Simulation summary

Calculations on hexagonal Nb3O6Sc (P-62m, #189) with HSE06 hybrid DFT yield a formation energy from the elements of -2.82 eV per atom. Calculations on Hg7SnAs4I6 (P213) with r²SCAN+rVV10 yield a cell volume per atom of 31.8 A^3/atom. With HSE06+SOC, we obtain for electrons in Na3MoO3F3 (R3) a maximum PF/τ at 300 K of 5.9 ×10¹⁰ W/(m K² s), a maximum PF/τ at 600 K of 9.2 ×10¹⁰ W/(m K² s) and a maximum PF/τ at 900 K of 8.9 ×10¹⁰ W/(m K² s). Calculations on RbKPdC2 (P3m1) with DFT (PBEsol) (remark: without LO-TO splitting) yield an ω_max(Γ) of 1825 cm-1. Experiment gives RbKPdC2 (alloy, P-3m1) a highest zone-centre phonon of 1842 cm⁻¹ (Raman). Calculations on the (110) surface plane of orthorhombic Au2Cu6Pt4Y (Immm, #71) with r2SCAN meta-GGA yield an E_surf of 1.40 J/m^2. With DFT (PBEsol), we obtain for the (10-11) surface plane of hexagonal BOs3P2Zr3 (P-62m, #189) an E_surf of 2.26 J/m^2. Calculations on the (100) surface plane of monoclinic AgMgSn2Te4 (P2/m, #10) (terminated by half a layer of AgMg, with 2 Te beneath) with r²SCAN+rVV10 yield a vertical relaxation of surface magnesium (negative towards the centre of the slab) of -0.99 Å and a vertical relaxation of surface silver (negative towards the centre of the slab) of -1.29 Å. Calculations on DyMo2SbO9 (C2/c) with HSE06 hybrid DFT (remark: 4f levels left out) yield a calculated energy gap of 4.22 eV.